First-principles data

With r2SCAN, we obtain for Sr3MoN4 (space group C2/c, no. 15) an energy above the ground-state hull of 0.0 meV atom⁻¹, a cohesion energy of 4.90 eV/atom and a mass per unit volume of 4.58 g/cm3.
Calculations on a neutral titanium vacancy in SrTiF5 (space group C2/c, no. 15) (28-atom cell) with mBEEF yield a theoretical widest DOS gap near the Fermi level E_F of 2.678 eV and a theoretical gap between the highest occupied and lowest unoccupied levels of 2.678 eV.
Calculations on CeCoGe3 (space group I4mm, no. 107) with r2SCAN yield a ⟨q_Bader⟩(Ce) of 1.50 e, a ⟨q_Bader⟩(Co) of -0.46 e and a ⟨q_Bader⟩(Ge) of -0.35 e.
Calculations on Ca3Si2O6(OH)2·2H2O (space group Cc) with r2SCAN yield a stiffness coefficient c11 of 130 GPa, a stiffness coefficient c12 of 40.9 GPa, a stiffness coefficient c13 of 55.4 GPa, a stiffness coefficient c22 of 124 GPa, a stiffness coefficient c23 of 47.9 GPa and a stiffness coefficient c33 of 152 GPa.
With r2SCAN, we obtain for MgZr2Zn6 (space group P6/mmm, no. 191) an interband contribution to ε_2 at 3 eV of 14 and an interband contribution to ε_2 at 5 eV of 10.
Calculations on Ba4YPt3O12 (space group C2/m, no. 12) with r2SCAN yield an electronic density of states N(E_F) with SO coupling of 0.38 per eV per atom.
With r2SCAN+U+rVV10, we obtain for MnZrF6·5H2O (space group C2, no. 5) (remark: without LO-TO splitting) a top zone-centre optical mode of 3672 cm^-1.
Calculations on IrGaGe (space group F-43m, no. 216) with SevenNet-l3i5 (machine-learned potential) yield a Hill shear modulus of 8.52 GPa, an aggregate Young's modulus Y (VRH) of 25.07 GPa, an elastic constant C11 of 149.8 GPa, an elastic constant C12 of 143.1 GPa, an elastic constant C44 of 15.60 GPa and a Poisson's ratio (Voigt–Reuss–Hill average) of 0.471.
With r2SCAN, we obtain for SrLa2Pt9 (space group R-3m, no. 166) an atomic volume of 19 Å³ per atom.
Calculations on Zr2Ru3Sb2 (space group R3m, no. 160) with r2SCAN yield a formation enthalpy of -0.7 eV/atom.
Calculations on Ni2PtUO8 (space group Cmmm, no. 65) with r2SCAN yield a Curie temperature (Tc) of 303 K, a MFA critical temperature T_c of 455 K, a Curie–Weiss θ of 455 K and an energy span of the magnon dispersion of 210 meV.
With HSE06+SOC, we obtain for electron carriers in Rb2KScF6 (space group I4/m, no. 87) a largest ratio of power factor to scattering time at 300 K of 13 ×10¹⁰ W/(m K² s), a largest ratio of power factor to scattering time at 600 K of 27 ×10¹⁰ W/(m K² s) and a largest ratio of power factor to scattering time at 900 K of 39 ×10¹⁰ W/(m K² s).
Calculations on electrons in BiScSe3 (space group P21/m) with r2SCAN+SOC (remark: The undoped crystal's own electrons and holes change the coefficient by 10 μV/K or more up to 10¹⁸ per cm³ at 600 K and up to 10¹⁹ at 900 K, and the second set's often at heavier doping and lower temperature too. Those values hang on the gap, and on giving electrons and holes the same relaxation time. r2SCAN usually makes a gap too narrow. HSE06 gives these bands a gap of 0.84 eV) yield a largest ratio of power factor to scattering time at 300 K of 4.4 ×10¹⁰ W/(m K² s), a largest ratio of power factor to scattering time at 600 K of 11 ×10¹⁰ W/(m K² s) and a largest ratio of power factor to scattering time at 900 K of 17 ×10¹⁰ W/(m K² s).
Calculations on Ho3CuSnS7 (space group P63, no. 173) with r2SCAN (remark: signs depend on the cell's orientation) yield a piezoelectric constant e14 of 0.09 C/m², a piezoelectric constant e15 of 0.18 C/m², a piezoelectric constant e31 of 0.05 C/m² and a piezoelectric constant e33 of -0.78 C/m².
Calculations on C6H6N4 (space group P21/c, no. 14) with r2SCAN yield an electronic band gap at the r2SCAN level without SOC of 3.85 eV.
Calculations on ZnGa2O4 (space group Imma) with r2SCAN yield a stiffness coefficient c44 of 120 GPa, a stiffness coefficient c55 of 110 GPa and a stiffness coefficient c66 of 57.9 GPa.
Calculations on cubic antiperovskite Ca3SnO (-0.75% uniaxial strain along [111]) with r2SCAN yield an atomic volume of 22 Å³ per atom. As measured, unstrained Ca3SnO (Pm-3m) has a volume of 22.59 Å³/atom (diffraction).
With r2SCAN, we obtain for Y10CoAl3 (space group P63/mmc) a principal EFG component V_zz at the Co site of 6.80 ×10²¹ V/m², an asymmetry parameter η of the Co EFG tensor of 0.00, a magnitude of C_Q(Co) of 69.0 MHz, a highest NQR transition frequency for Co of 14.8 MHz, a principal EFG component V_zz at the Al site of -1.37 ×10²¹ V/m² and an asymmetry parameter η of the Al EFG tensor of 0.90.
With r2SCAN, we obtain for ScZrV2Sb2 (space group I4mm, no. 107) a ⟨q_Bader⟩(Sc) of 1.45 e, a ⟨q_Bader⟩(Zr) of 1.23 e, a ⟨q_Bader⟩(V) of 0.45 e and a ⟨q_Bader⟩(Sb) of -1.79 e.
With MACE-MPA-0+D3(BJ) (machine-learned potential), we obtain for ZrOHI (space group R-3m, no. 166) (on the lattice of ThOHI) (remark: without LO-TO splitting) a top zone-centre optical mode of 731 cm^-1.
Calculations on a (311)-oriented Y4MgCu surface (space group F-43m, no. 216) with r2SCAN yield a surface formation energy of 1.1 J/m2.
With r2SCAN with HSE06 band edges, we obtain for Si vacancy in FeSi-type RuSi (space group P213) (remark: further charges may be stable) a (-/3-) level relative to the valence band maximum of 0.50 eV and a (-/3-) level's depth below the conduction band minimum of 0.25 eV.
With HSE06, we obtain for ZrTiWSi6 (space group P2, no. 3) a density of states N(E) averaged over approximately E_F ± 0.2 eV of 0.202 states/eV per atom.
With r2SCAN+rVV10, we obtain for the cubic LiI(110)/tetragonal CuInSe2(110) interface a work of separation W_sep of 0.573 J/m2, a minimum interfacial distance of 2.75 Å and an interface dipole Δ of -0.402 eV.